[r2SCAN+rVV10] Rb2AgInCl6 double perovskite (Fm-3m): energy of formation = -1.69 eV/atom
[r2SCAN] V3WRe3Os2Al (I4/mmm, tetragonal): energy of formation = -0.36 eV/atom
[r2SCAN+D3(BJ)] LuScH2ClI3 (P3m1): energy of formation = -1.52 eV/atom
[PBEsol] La4PSb3 (Cmmm, orthorhombic): energy of formation = -1.30 eV/atom
[r2SCAN] BaPtGe (P2_13, cubic): energy of formation = -1.02 eV/atom
[r2SCAN+rVV10] Cs2MnHfSe4 (Fddd, orthorhombic): energy of formation = -1.41 eV/atom
[PBEsol] Sr2Mo4Si3GeC2 (I4mm, tetragonal): energy of formation = -0.33 eV/atom
[r2SCAN+rVV10] Rb3NdAc2Te6 (C2/m, monoclinic): energy of formation = -1.73 eV/atom
[N12] In4P3Sb (I-42m, tetragonal): energy of formation = -0.12 eV/atom
[r2SCAN+rVV10] K2CaCuCl5 (Cmc2_1, orthorhombic): energy of formation = -2.10 eV/atom
[r2SCAN] Ca5Re2N6 (C2/c, monoclinic): energy of formation = -0.91 eV/atom
[r2SCAN] In4Te3 (Pnnm, orthorhombic): energy of formation = -0.40 eV/atom; vs experimental value: formation enthalpy = -235.5 kJ/mol (powder, 298.15 K, bomb calorimetry of the reaction with Te to InTe)
[SevenNet-0 (machine-learned potential)] Ti4NbCo5 (P4/mmm): energy of formation = -0.36 eV/atom
[PBEsol] La2Pt4GaAl3 (P-4m2, tetragonal): energy of formation = -1.06 eV/atom
[MACE-MPA-0 (machine-learned potential)] Cs5ClI4 (Immm, orthorhombic): energy of formation = -1.75 eV/atom
[r2SCAN] Mo9Al24H (Cm), no spin: energy of formation = -0.35 eV/atom
[MS0] Ta2NbW2V4 (C2/m) (remark: doubtful: it includes the strain energy of another functional's geometry): energy of formation = -0.02 eV/atom
[r2SCAN+rVV10] NaPb2NpBr8 (P2/m): energy of formation = -1.42 eV/atom
[r2SCAN+U] SrCrVO5 (C2/c, monoclinic): energy of formation = -2.69 eV/atom
[PET-MAD-S 1.6 (machine-learned potential)] K2PtCl4 (P4/mmm, tetragonal): energy of formation = -1.60 eV/atom; vs experimental value: formation enthalpy = -1054.4 kJ/mol (298 K)
[r2SCAN] TaNb2WC4 (R-3m, rhombohedral), R-3m order with 20% unlike pairs: energy of formation = -0.48 eV/atom
[r2SCAN] TiFeNiSn (F-43m, cubic): energy of formation = -0.28 eV/atom
[AM05] SrMg5 (P6/mmm, hexagonal): energy of formation = -0.03 eV/atom
[r2SCAN+U+rVV10] FePdBr4 (I-4): energy of formation = -0.53 eV/atom